Compound & Space group & System & Functional & Result & experiment \\
\hline
AlLaCl$_6$ & C2 & lattice parameters set to YAlCl$_6$ values & PBEsol & theoretical E$_g$ (direct) 4.368 eV & - \\
Ag3NbSeTe3 & R3m & - & HSE06 & theoretical E$_g$ (direct) 2.157 eV & - \\
Ga2SeTe2 & Cc & -1.5% biaxial strain in the (010) plane & sX-LDA & theoretical E$_g$ (direct) 1.582 eV & unstrained Ga2SeTe2 (defect zincblende with ordered vacancy planes, F-43m): band gap 1.22 eV (optical transmission and reflectance) \\
MgBe$_4$Te$_5$ & I$\bar{4}$m2 & - & PBEsol0 & theoretical E$_g$ (direct) 3.405 eV; median ħω of optical transitions 6.599 eV & - \\
Al$_2$GaP$_3$ & P3m1 & -1.6% uniaxial strain parallel to [0001] & GW (G₀W₀@PBE) & theoretical E$_g$ (direct) 2.766 eV & - \\
wurtzite ZnTe & P63mc & -1.5% uniaxial strain along [11-20] & r2SCAN0 & theoretical E$_g$ (direct) 3.183 eV & ZnTe (P63mc): band gap 2.3 eV (nanostructure, micro-photoluminescence of single nanowires at room temperature) \\
SnCrO$_4$ & P2$_1$3 & - & HSE06 & theoretical E$_g$ (direct) 3.030 eV; hole effective mass m$_h$* harmonically averaged over directions 2.717 m0 & - \\
ordered Cd$_{0.8}$Hg$_{0.2}$S$_{0.8}$Te$_{0.2}$ & Imm2 & - & HSEsol & theoretical E$_g$ (direct) 0.977 eV & - \\